Within r²SCAN+rVV10, La2Pa2Te7 (Imm2) is found to have a states at Fermi level with spin-orbit coupling of 0.24 per eV per atom.
Ta0.7Ca0.3O1.49N0.37 in contact with gallium nitride was studied in r2SCAN (remark: a learned potential made the glass), where its insulator density equals 6.514 g/cm³ and its insulator's optical permittivity equals 4.153.
K3MoO(SH)S3 (Pmn21, orthorhombic) was studied in r²SCAN+rVV10, where its mean electron mass equals 2.80 electron masses.
LaSO (Cmce, orthorhombic) (biaxial ε∥ = -3.6%, (010) plane) was studied in r2SCAN, where its longest distance from S to its first shell of neighbours equals 2.078 Å and its strain normal to the (010) plane equals 2.779 %.
Within r2SCAN, ZnFe2O4 (R3m, rhombohedral) is found to have a Curie Weiss temperature of -761 K and a magnon bandwidth of 134 meV. As measured, ZnFe2O4 (Fd-3m) has a Curie-Weiss temperature of -25 K (roughly, the lowest of crystals that differ in disorder, from the magnetic susceptibility).
Within HSE06+BSE, Fr2NaTlF6 (Fm-3m) is found to have a binding energy of the lowest direct exciton of 1.817 eV, an energy of the lowest bright exciton of 4.034 eV and a refractive index at 589 nm with excitons of 1.684.
Within r2SCAN, LiCu2Se2 (P-3m1, trigonal) is found to have a field gradient's asymmetry (Se) of 0.00.
Ca3Au4Ga4 (Immm, orthorhombic) was studied in r2SCAN, where its absorption of a small sphere in water (400 to 700 nm) equals 20 μm²/μm³ and its absorption of a small sphere in water (700 to 1350 nm) equals 5.4 μm²/μm³.